Simulation summary

Formula	Space group	Case	Theory	Remark	Result	lab value
CaLuPd	P-62m, no. 189	-	DFT (PBE)	-	E_f -0.5 eV atom⁻¹	-
ScMoO4	C2/m, no. 12	-	r2SCAN, of the electrons alone, at long wavelengths	-	birefringence Δn 0.654; refractive index n 2.548	-
rutile-type iridium oxide	-	under biaxial strain of +2.4% in the (001) plane, other dimensions fixed	DFT (PBEsol)	-	ρ(300 K) 10 micro-ohm cm	unstrained IrO2 (rutile, P42/mnm): resistivity 49 μΩ cm (300 K)
NaLaCo4P4	P4/mmm, no. 123	-	r2SCAN meta-GGA	-	E_f -0.8 eV atom⁻¹	-
ReRu2B5	P-6m2, no. 187	-	r2SCAN meta-GGA	-	volume 9 Å3/atom	-
perovskite RbVF3	-	-	r2SCAN+U	-	current spin polarization along the optimal direction 0.0 %; largest altermagnetic band splitting 0.00 eV; mean altermagnetic band splitting 0.000 eV	-
MnCoB2	P21/m, no. 11	-	r2SCAN meta-GGA	-	net magnetization 0.0 μB per atom	Co0.5Mn0.5B (alloy, Pnma): saturation moment per atom 0.4245 μB (VSM)
KSrAu2Si2	P-6m2, no. 187	-	r2SCAN meta-GGA	-	density 6.20 g/cm3; atomisation energy per atom 3.56 eV atom⁻¹; N(E_F) 0.58 per eV per atom	-
VO	Cmc21	-	r2SCAN+U+rVV10	-	E_f -2.1 eV atom⁻¹	VO (face-centred cubic, Fm-3m): formation enthalpy -431.8 kJ/mol (298 K)
Mn2Ge3O8	P63/mmc	-	r2SCAN+U+rVV10	-	maximum atomic magnetic moment μ_max 4.37 μB; saturation magnetisation μ_0M_s 0.00 T; energy by which FM order is favored over the best competing order -3 meV per magnetic atom	-
half-Heusler ScPdSb	-	-	DFT (PBEsol)	without LO-TO splitting	maximum zone-center phonon frequency (no LO-TO splitting) 219 cm^-1	-
Ge with 10% Si, doped with 10^20.1 cm⁻³ Ga, grown at 800 °C	-	-	HSE with exchange set by host (25% Si, 33% Ge)	-	log10 of the hole concentration in cm⁻³ 20.10; decimal logarithm of the solubility in atoms per cubic centimetre 20.58; supersaturation in energy terms -0.307 eV	-